{"compound": "B2 Mn1 O6 Sn2", "space_group": "C2/m, monoclinic", "system": "119Sn Mössbauer resonance", "method": "r2SCAN+rVV10", "chemical isomer shift of tin relative to SnO2 or CaSnO3 [mm/s]": 3.11, "nuclear quadrupole splitting of Sn [mm/s]": 2.19, "Sn-site Vzz [×10²¹ V/m²]": -26.3, "EFG asymmetry parameter η at the Sn site": 0.19}
{"compound": "ordered Cd0.25Zn0.75O", "space_group": "Pmn21, orthorhombic", "system": "O self-interstitial, in the growth environment that most promotes this defect", "method": "r2SCAN with HSE06 band edges", "formation energy with the Fermi level at midgap [eV]": 2.52}
{"compound": "Ba8Pd2PtAu", "space_group": "P2/m", "method": "r2SCAN meta-GGA", "average Ba Bader charge [e]": 0.91, "average Pd Bader charge [e]": -1.80, "average Pt Bader charge [e]": -1.96, "average Au Bader charge [e]": -1.73}
{"compound": "cubic KBr(110) grown on cubic GaAs(110)", "method": "r2SCAN+rVV10", "ideal work of separation (W_sep) [J/m²]": 0.239, "minimum interfacial distance [Å]": 2.56, "potential step due to the interface dipole [eV]": -1.15}
{"compound": "Ag1 As2 Ga3 Te2", "space_group": "P-4m2, tetragonal", "method": "r2SCAN meta-GGA", "volume [Å³ per atom]": 27}
{"compound": "tungsten-nickel-boron-phosphorus glass (40 at.% W, 25 at.% Ni, 10 at.% B and 25 at.% P)", "method": "r2SCAN meta-GGA", "remark": "a learned potential made the glass", "harmonic vibrational heat capacity per unit mass at 100 K [J/(g K)]": 0.131, "harmonic vibrational heat capacity per unit mass at 150 K [J/(g K)]": 0.174, "harmonic vibrational heat capacity per unit mass at 200 K [J/(g K)]": 0.199, "harmonic vibrational heat capacity per unit mass at 250 K [J/(g K)]": 0.215, "harmonic vibrational heat capacity per unit mass at 300 K [J/(g K)]": 0.226, "harmonic vibrational heat capacity per unit mass at 400 K [J/(g K)]": 0.238}
{"compound": "Al5 Cu1 Te8", "space_group": "P-42m, tetragonal", "method": "a thermal average over PBEsol's bands (fitted to HSE06's, with spin-orbit coupling)", "hole conductivity effective mass (HSE06 bands) [mₑ]": 0.864}
{"compound": "Ru7 W1", "space_group": "P-6m2, hexagonal", "method": "Eliashberg theory (on r2SCAN's linear response, with PBEsol's spin-orbit correction)", "Sommerfeld coefficient γ (r2SCAN, SOC-corrected where applicable) [mJ/(mol K²)]": 23.56, "superconducting transition temperature from anisotropic Eliashberg theory in r2SCAN, including any correction for spin-orbit coupling [K]": 1.8, "electron-phonon interaction constant λ": 0.50, "isotropic Eliashberg Tc (r2SCAN, SOC-corrected where applicable) [K]": 1.7, "r2SCAN pairing gap variation over the Fermi surface, with spin-orbit correction if any [%]": 46, "r2SCAN London penetration depth λL in the clean limit, including any SOC correction [nm]": 42}
{"compound": "Au2 Cu1 Hf1", "space_group": "P4/mmm, tetragonal", "system": "fixed TaAu2Cu cell", "method": "PET-OMat-S (machine-learned potential)", "remark": "without LO-TO splitting", "top zone-centre optical mode [cm^-1]": 181}
{"compound": "Co1 Ni5", "space_group": "C2/m, monoclinic", "method": "r2SCAN meta-GGA", "Co-site Vzz [×10²¹ V/m²]": -1.94, "EFG asymmetry parameter η at the Co site": 0.59, "absolute value of the nuclear quadrupole coupling constant of cobalt [MHz]": 19.7, "position of the highest-frequency peak in the cobalt NQR spectrum [MHz]": 4.07}
{"compound": "As4 Os1 Si4", "space_group": "P1, triclinic", "method": "HSE06 hybrid DFT", "theoretical bandgap energy [eV]": 2.0}
{"compound": "IrP3O9", "space_group": "P-1", "system": "electrons", "method": "HSE06 with spin–orbit coupling", "Seebeck coefficient S at T = 900 K and doping concentration 1e+18 cm⁻³ [uV/K]": -765, "Seebeck coefficient S at T = 900 K and doping concentration 1e+19 cm⁻³ [uV/K]": -566, "Seebeck coefficient S at T = 900 K and doping concentration 1e+20 cm⁻³ [uV/K]": -368, "Seebeck coefficient S at T = 900 K and doping concentration 1e+21 cm⁻³ [uV/K]": -173}
{"compound": "Bi2 Ce1 Cu2 O4 S2", "space_group": "I4/mmm, tetragonal", "method": "r2SCAN meta-GGA", "formation energy [eV/atom]": -1.6}
{"compound": "Li2NiSnO4", "space_group": "I-4m2", "method": "r2SCAN+U shifted to the HSE06 gap", "static index of refraction (electronic only)": 1.94, "electronic dielectric constant": 3.78, "index of refraction at 589 nm": 1.99, "Δn(λ → ∞)": 0.011, "double refraction for 589 nm light": 0.007, "Abbe number": 31}
{"compound": "In1 Mg1 Sm1", "space_group": "P-62m, hexagonal", "method": "r2SCAN meta-GGA", "electronic density of states at the Fermi level N(EF) [per eV per atom]": 0.13}
{"compound": "Mg1 O6 Ta2", "space_group": "Pc, monoclinic", "method": "r2SCAN+U", "theoretical min. direct gap [eV]": 3.50, "measured": "Mg1 O6 Ta2 (P42/mnm): optical gap = 4.28 eV (at an unstated temperature, from the absorption edge in transmission, on a single crystal)"}
{"compound": "La1 Li3 Se6 Y2", "space_group": "C2/m, monoclinic", "method": "r2SCAN meta-GGA", "F_vib(50 K) [meV/atom]": 25, "F_vib(100 K) [meV/atom]": 21, "F_vib(200 K) [meV/atom]": -2, "F_vib(298 K) [meV/atom]": -35, "F_vib(600 K) [meV/atom]": -182, "F_vib(1000 K) [meV/atom]": -436}
{"compound": "Ga2AlP2As", "space_group": "P3m1", "system": "+1.2% biaxial strain in the (0001) plane", "method": "r2SCAN meta-GGA", "unit-cell edge length a [Å]": 3.955, "lattice parameter c [Å]": 9.523, "ρ [g/cm^3]": 3.904, "mean distance to the closest neighbouring atom [Å]": 2.382, "minimum first-shell distance around Al [Å]": 2.365, "largest Al–ligand distance in the first coordination shell [Å]": 2.432}
{"compound": "Bi1 Ca2 Ir1 O8", "space_group": "Cmmm, orthorhombic", "method": "r2SCAN meta-GGA", "m*_DOS (electrons) [mₑ]": 3.5, "Nc at 300 K [per cm³]": 1.6e+20, "energy offset of the second conduction band from the first [eV]": 0.24, "hole effective mass mh* [mₑ]": 2.5, "density of states effective mass of holes [mₑ]": 5.2, "Nv at 300 K [per cm³]": 3e+20}
{"compound": "K2 Te8 Ti5", "space_group": "Pm, monoclinic", "system": "double counting: fixed, bands: r2scan, kelvin: 600", "method": "r2SCAN+DMFT at 600 K with a fixed double counting", "DMFT magnetic-ion character of the band-edge states (lesser of the two edge values, 0 if there is no gap or a broad band defines it) [%]": 0.00}
{"compound": "Ag2 Li1 P1 S4", "space_group": "I-42m, tetragonal", "system": "Ni substitutional on Li", "method": "r2SCAN with HSE06 band edges", "remark": "further charges may be stable", "zero-phonon line for electron capture in charge state +1 [eV]": 2.06, "dFC (electron capture, initial charge state +1) [eV]": 0.30, "mean phonon energy ħω for electron capture at q = +1 [meV]": 35, "lower limit of the Huang-Rhys parameter for electron capture at q = +1": 8.6, "classical NMP barrier (e⁻ capture, initial charge state +1) [eV]": 2.56, "PL band maximum ħω_max for radiative capture of a CBM electron in charge state +1 [eV]": 1.76}
{"compound": "Rb3AcNp2S6", "space_group": "C2/m", "method": "r2SCAN+rVV10", "effective electron mass in the b direction [mₑ]": 0.40, "me* at 5° from a [mₑ]": 0.44, "electron mass 5° off the ab-plane normal [mₑ]": 0.72}
{"compound": "Ag1 Ca5 Zn2", "space_group": "I4/mcm, tetragonal", "method": "r2SCAN meta-GGA", "unscreened free-carrier plasma energy ħω_p [eV]": 3.12, "minimum unscreened plasma energy over polarizations [eV]": 2.93, "lowest plasmon energy ħω_pl [eV]": 10.27, "−ε′/ε″ (633 nm)": 1.5, "solar absorptance αs (opaque) [%]": 25, "T_vis of a 10 nm film [%]": 49}
{"compound": "Pb1 Rb2 Te6 Th2", "space_group": "C2/m, monoclinic", "method": "r2SCAN+rVV10", "F_vib(50 K) [meV/atom]": 13, "F_vib(100 K) [meV/atom]": 4, "F_vib(200 K) [meV/atom]": -31, "F_vib(298 K) [meV/atom]": -78, "F_vib(600 K) [meV/atom]": -267, "F_vib(1000 K) [meV/atom]": -577}
{"compound": "AsTe9 glass", "method": "r2SCAN+rVV10", "remark": "a learned potential made the glass", "harmonic vibrational heat capacity per unit mass at 100 K [J/(g K)]": 0.172, "harmonic vibrational heat capacity per unit mass at 150 K [J/(g K)]": 0.188, "harmonic vibrational heat capacity per unit mass at 200 K [J/(g K)]": 0.195, "harmonic vibrational heat capacity per unit mass at 250 K [J/(g K)]": 0.198, "harmonic vibrational heat capacity per unit mass at 300 K [J/(g K)]": 0.199, "harmonic vibrational heat capacity per unit mass at 400 K [J/(g K)]": 0.201}
{"compound": "Cu1 In1", "space_group": "P6/mmm, hexagonal", "method": "r2SCAN+D3(BJ)-ATM", "theoretical bandgap energy [eV]": 0.0}
{"compound": "Cl5 Na1 Pa1", "space_group": "C2/c, monoclinic", "method": "r2SCAN+rVV10", "volume [Å³ per atom]": 31}
{"compound": "Au4 In1 Zn1", "space_group": "P21/m, monoclinic", "method": "r2SCAN meta-GGA", "volume [Å³ per atom]": 18}
{"compound": "Dy3 Ga9 Pt2", "space_group": "Immm, orthorhombic", "method": "r2SCAN meta-GGA", "remark": "metallic, and in good metals electrons carry most of the heat", "K/G": 1.67, "longitudinal wave velocity [km/s]": 4.29, "vt [km/s]": 2.48, "average sound speed v_avg [km/s]": 2.75, "TD [K]": 312, "minimum lattice thermal conductivity [W/m·K]": 0.75}
{"compound": "Mg3ZrTi2N6", "space_group": "C2/m", "system": "Ti vacancy, in the growth that favours it most", "method": "r2SCAN with HSE06 band edges", "remark": "further charges may be stable; By its imaginary polar vibration the perfect crystal would distort at 0 K, and these numbers are for the undistorted form", "E_f(q = +2, EF = E_VBM) [eV]": 4.79, "E_f(q = +1, EF = E_VBM) [eV]": 5.93, "E_f(q = -4, EF = E_VBM) [eV]": 8.71}
{"compound": "Fe3Al2", "space_group": "Fdd2", "method": "PET-OMat-S (machine-learned potential)", "formation energy [eV/atom]": -0.2}
{"compound": "BaSi", "space_group": "Cmcm", "method": "r2SCAN meta-GGA", "closest Si–Si contact distance [Å]": 2.45, "nearest-neighbour bond length d(Ba–Si) [Å]": 3.40}